Simulation summary

hexagonal LaHBr2 (#194) by r2SCAN+rVV10 → hole effective mass in the ab plane 3.0 m_e, hole mass parallel to the c-axis 2.4 m_e
La12Ir6Sn (Im-3) by DFT-r2SCAN → unscreened free-electron (Drude) plasma energy 1.55 eV, lowest-energy plasmon 11.30 eV, negative of the ratio of the real to the imaginary part of the permittivity at 633 nm 0.14, solar absorptance of an opaque sample 43 %, daylight transmission at 10 nm thickness 27 %, average interband ε₂ between 800 and 2500 nm 42
WMo3Te2S6 (P-6m2), at 300 K by r2SCAN+rVV10 → median phonon mean free path for heat conduction 170 nm, median speed of heat-carrying phonons 3.0 km/s, median lifetime of heat-carrying phonons 38 ps
γ-NiB4O7 by DFT-HSE06 → calculated smallest direct band-gap energy E_g,dir 5.10 eV
scheelite SrWO4, substitutional lanthanum on the strontium site by r2SCAN with HSE06 band edges (remark: further charges may be stable) → spectral width of the emission at T = 300 K (h⁺ capture, initial q = 0) 0.72 eV
tetragonal Y2PdAg (#123), (110) surface, 14.9 Å thick film by DFT-HSE06 (remark: doubtful: it includes the strain energy of another functional's geometry) → specific surface energy 1.0 J m⁻²
cubic Pt7Ni (#225) by DFT (LDA) → net magnetic moment μ 0.2 μ_B/atom
orthorhombic VO (#63) by r2SCAN+U (remark: without scattering by spins) → lattice thermal conductivity along the a axis at 300 K from the Boltzmann transport equation with r2SCAN+U 40.74 W/mK, lattice thermal conductivity along the b axis at 300 K (BTE, r2SCAN+U) 33.55 W/mK, κ_ph ∥ c (300 K, BTE, r2SCAN with Hubbard U) 31.60 W/mK, largest principal value of the r2SCAN+U BTE lattice thermal conductivity tensor at 300 K 40.74 W/mK, average κ_L at 300 K without isotope scattering (r2SCAN+U, phonon BTE) 35.32 W/mK
monoclinic PuBr2Cl5 (#12) by r2SCAN+rVV10 → zz component of the Br electric-field-gradient tensor in its principal axis system 106 ×10²¹ V/m², bromine electric field gradient (EFG) asymmetry parameter 0.08, size of the Br NMR quadrupolar coupling C_Q 788 MHz, Br NQR frequency ν_NQR (highest line) 394 MHz
CuRh2Te4 (Fd-3m) by RPBE (remark: +1.76 eV on another face) → energy of oxygen adsorption with the revised Perdew–Burke–Ernzerhof (RPBE) functional 1.366 eV
CoPtNi6 (P-6m2), neutral Pt-on-Ni antisite (site 1 of 2), 24-atom cell by BEEF-vdW → mean density of states in a window of roughly ±0.4 eV centred on E_F 1.447 states/eV per atom, spin polarization P close to the Fermi level -67.31 %, total spin moment per cell 17.55 μB, largest on-site spin moment 1.856 μB
trigonal RhSBr (#156) by DFT-HSE06 → calculated VBM–CBM gap 1.8 eV
post-perovskite CaIrO3 by optB88-vdW → calculated VBM–CBM gap 0.0 eV [experiment: band gap 0.34 eV (post-perovskite, resistivity)]
tetragonal Cs2IrBr2F4 (#139) by r2SCAN+rVV10 → hole effective density of states (Nv) at 300 K 1.2e+20 cm⁻³, splitting between the top valence band and the next same-spin band 0.00 eV, energy distance to the opposite-spin VBM 0.19 eV
rhombohedral LaAlO3, nitrogen-calcium pair (N_O–Ca_La) by DFT-HSE06 (remark: Ca_La–N_O(+5) may not be converged) → binding energy E_b (Ca_La¹⁺ + N_O⁴⁺ ⇌ (Ca_La–N_O)⁵⁺, positive means attraction) 2.14 eV
tetragonal Ti5Mn4Al (#123) by DFT-r2SCAN → imaginary part of the dielectric constant due to interband transitions at 3 eV 25, imaginary part of the dielectric constant due to interband transitions at 5 eV 9.1
orthorhombic Zr3N4 (#62) by DFT-r2SCAN → K_0 206 GPa [experiment: Zr3N4 (cubic (c-Zr3N4), I-43d): bulk modulus 219 GPa]
trigonal RbScSnBr6 (#149) by DFT (LDA) (remark: doubtful) → electron effective mass m* 6.17 m_e
monoclinic Y4Te3Se4 (#12) by DFT-HSE06 → calculated VBM–CBM gap 2.1 eV
orthorhombic Sr6Fe(CN2)2N3 (#18) by DFT-r2SCAN → volume per atom 18 Å3/atom [experiment: volume 17.62 Å³/atom (295 K, diffraction)]
Ti2C(100) [Fd-3m]/Al(100) [Fm-3m] junction by r2SCAN+rVV10 → ideal work of separation (W_sep) 2.97 J m⁻², shortest nearest-neighbor distance across the interface 2.06 angstrom, junction contact potential -0.414 eV
cubic VRuRhZn (#216) by DFT-HSE06 → lowest zone-center optical phonon frequency (negative if imaginary) 199.4 cm⁻¹
TlMnSnBr5 (C2/c) by DFT-HSE06 → largest absolute integrated magnetization in any Mn atomic sphere 4.43 μB
ZnSn0.5Ge0.5As2 (I-42d), random alloy by DFT-HSE06 → bandgap calculated with spin–orbit coupling (SOC) 0.79 eV, calculated bandgap bowing coefficient b 0.23 eV